First-principles data

- NpNa₂RbO₅ in Immm, #71: HSE06 theoretical band gap 3.11 eV
- Na2CuBr4 in C2/m: r²SCAN+U+rVV10 theoretical band gap 1.15 eV
- Au₈WTa in Cmmm, #65: HSE03 theoretical band gap 0.00 eV
- D019 Co₃W, -3% isotropic strain within the (0001) plane: LDA (VWN) theoretical band gap 0.00 eV
- YGdO₂Se in P3m1, #156: HSE06 theoretical band gap 3.20 eV
- MgO in P3m1, #156: DD-r²SCANH theoretical band gap 7.25 eV; vs experiment: MgO (phase not stated): band gap 7.8 eV (bulk value, approximate)
- Ge₂TeSe in R3m, #160: GW (G0W0 from HSE06) theoretical band gap 0.56 eV
- V₅P₂N in Pbam, #55: r2SCAN theoretical band gap 0.00 eV
- HoLi₂SbS₄ in P2/m, #10: HSE06 (remark: 4f levels left out) theoretical band gap 2.02 eV
- VNbLi₂S₄ in Pmma, #51: HSE06 theoretical band gap 1.21 eV
- Np₂PdKS₄ in Cmcm, #63: HSE06 theoretical band gap 0.00 eV
- Ba4N2HCl in R-3m: HSE06 theoretical band gap 1.99 eV
- Cs2ZnPdCl6 in I4/mmm: HSE06 theoretical band gap 2.42 eV
- Mn3OF8 in Cc: r²SCAN+U theoretical band gap 0.99 eV
- InGaAsBi in P3m1, #156: HSE12s theoretical band gap 0.00 eV
- cubic CuFe2O4 in Fd-3m: r2SCAN theoretical band gap 0.00 eV
- Ag₃PO₄ in P3̄m1, #164: an optimally tuned hybrid with spin-orbit coupling theoretical band gap 2.50 eV
- HgCd₄S₄Te in Imm2, #44: HSEsol theoretical band gap 0.97 eV
- ZnCd₃S₃Te in P3m1, #156: N12 theoretical band gap 0.00 eV
- B20 CoGe in P213: HSE06 theoretical band gap 0.00 eV; vs experiment: band gap 0 eV (metallic, no gap)
- AlCoTaLi in F4̄3m, #216: TASK theoretical band gap 1.26 eV
- NiCuLiF₆ in P4₂nm, #102: HSE06 theoretical band gap 2.23 eV
- Y2CoRuO6 in P21/c: r²SCAN+U theoretical band gap 0.51 eV
- PbSeO₃ in P4₁, #76: r2SCAN theoretical band gap 3.58 eV; vs experiment: PbSeO3 (P21/m): band gap 3.17 eV